Reported measurements

KrF2 (P42/mnm, 6 atoms per cell, 193 K) | experimental | conventional cell volume 122.5 Å³, or 20.42 Å³ per atom
Ti (P63/mmc, 2 atoms per cell) | experimental | conventional cell volume 35.57 Å³, or 17.79 Å³ per atom
CaTl3 (cP4, Pm-3m, 4 atoms per cell) | experimental | conventional cell volume 110.6 Å³, or 27.65 Å³ per atom
PH4I (B25, P4/nmm, 12 atoms per cell) | experimental | conventional cell volume 186.7 Å³, or 15.56 Å³ per atom
Rb2GeS3 (C2/m, 24 atoms per cell, 296 K, diffraction) | experimental | conventional cell volume 729.6 Å³, or 30.40 Å³ per atom
Fe2VSi (L2_1, Fm-3m, 16 atoms per cell) | experimental | conventional cell volume 182.3 Å³, or 11.39 Å³ per atom
Rb2PdC2 (P-3m1, 5 atoms per cell, 298 K, neutron powder diffraction) | experimental | conventional cell volume 131.4 Å³, or 26.29 Å³ per atom
FeNi2S4 (Fd-3m, Z = 8, diffraction) | experimental | conventional cell volume 847.9 Å³, or 15.14 Å³ per atom